With PET-OMAD-S (machine-learned potential), we obtain for W3Ni in Pm-3m an aggregate compressional wave velocity VP of 4.285 km s⁻¹, a speed of sound (shear waves, polycrystal) of 1.996 km s⁻¹ and an elastic Debye temperature θD of 274.9 K.
In the lab, AgSbS2 (miargyrite, C2/c) shows a density of 5.2 g/cm³. With DFT-r2SCAN, we obtain for AgSbS2 in C2/c a mass density of 5.45 g/cm3, a decomposition energy ΔEd (compound minus competing phases) of 36 meV per atom and a cohesive energy Ec of 3.06 eV/atom.
Calculations on Lu2InN3 in Immm with AM05 yield a hole effective mass (harmonic mean over directions) of 0.572 m_e.
With DFT-HSE06, we obtain for CsCaAs in P4/nmm a calculated Eg of 2.29 eV.
In experiments on BaSiO3 (P212121), the formation enthalpy is -1623.6 kJ/mol (298 K). With r2SCAN+rVV10, we obtain for barium metasilicate in Pnma a heat of formation of -3.21 eV/atom.
With DFT-HSE06, we obtain for RaAg2SnTe4 in C2221 a calculated minimum vertical gap between the valence and conduction bands of 0.86 eV.
With DFT-r2SCAN, we obtain for BaSi2S5 in Fd-3m a mass density of 2.89 g/cm3, a decomposition energy ΔEd (compound minus competing phases) of -25 meV per atom and a cohesive energy Ec of 4.55 eV/atom.
With DFT-r2SCAN, we obtain for Mg3Al2B2 in P-6m2 a net magnetic moment μ of 0.00 μ_B/atom.
Calculations on KBiTe in P4/nmm with r2SCAN+rVV10 yield a net magnetic moment μ of 0.00 μ_B/atom.
With r2SCAN+D4, we obtain for mercury(II) bromide iodide in Pca21 a decomposition energy ΔEd (compound minus competing phases) of 6 meV per atom.
Calculations on SrNiTi2O6 in R3 with r2SCAN+U yield a net magnetic moment μ of 0.00 μ_B/atom.
As measured, CdI2 (P63mc) has a band gap of 3.2 eV (an indirect gap, at an unstated temperature, by optical absorption, on a single crystal). Calculations on 4H-cadmium iodide in P63mc with HSE06+D3 yield a calculated Eg of 3.11 eV.
Calculations on La2AlGe in Amm2 with DFT-PBE yield a largest site-resolved magnetic moment of 0.07 μ_B, a magnetic polarization J of 0.04 T, an unsigned degree of spin polarisation at EF of 17 % and an energy of the lowest non-ferromagnetic order relative to the ferromagnetic state of 1 meV per magnetic atom.
When Ag (Fm-3m) is measured, the plasma energy is 9.2 eV (Drude fit with constant interband permittivity). Calculations on face-centered cubic silver with DFT-PBE yield an average band velocity magnitude at EF of 13.90 10⁵ m/s, an orientationally averaged unscreened plasma frequency of 8.990 eV and a mean ρ0 × λ over crystal directions of 8.669 10⁻¹⁶ Ω m².
With r2SCAN+U, we obtain for NaCuNiF6 in P21 a largest site-resolved magnetic moment of 1.54 μ_B, a magnetic polarization J of 0.00 T, an unsigned degree of spin polarisation at EF of 100 % and an energy of the lowest non-ferromagnetic order relative to the ferromagnetic state of -65.1 meV per magnetic atom.
With DFT (LDA), we obtain for TaPt2Ga in Fm-3m a frequency of the lowest Γ-point optical mode (negative values denote imaginary frequencies) of 33.79 1/cm.
Calculations on ScIn2Se2 in R-3m with r2SCAN+rVV10 yield a net magnetic moment μ of 0.00 μ_B/atom.
Measurements on unstrained CaCO3 (R-3c) find a volume of 12.26 Å³/atom (diffraction). With DFT-PBEsol, we obtain for calcite (calcium carbonate) (+0.8% isotropic strain within the (0001) plane) a V/N of 12.3 Å3/atom.
With DFT-r2SCAN, we obtain for Na2Re2BAs2 in I4/mmm a mass density of 7.63 g/cm3, a cohesive energy Ec of 4.32 eV/atom and an electronic density of states at the Fermi level N(EF) of 0.31 per eV per atom.
As measured, CsAuSe (Cmcm) has a volume of 35.34 Å³/atom (diffraction). Calculations on CsAuSe in Cmcm with DFT-r2SCAN yield a V/N of 36.8 Å3/atom.
With DFT-PBE, we obtain for Ca(IO3)2 in P21 a net magnetic moment μ of 0.00 μ_B/atom.
With DFT-PBE, we obtain for TaWMoRu in F-43m a density of states N(E) averaged over approximately EF ± 0.2 eV of 0.758 states/eV per atom and an average band velocity magnitude at EF of 4.009 10⁵ m/s.
With r2SCAN+U, we obtain for RbCuMnF6 in I-4m2 a largest site-resolved magnetic moment of 3.23 μ_B and a magnetic polarization J of 0.27 T.
With linear response in PBEsol, we obtain for MgCu2-type LuAl2 a total EPC strength of 0.37.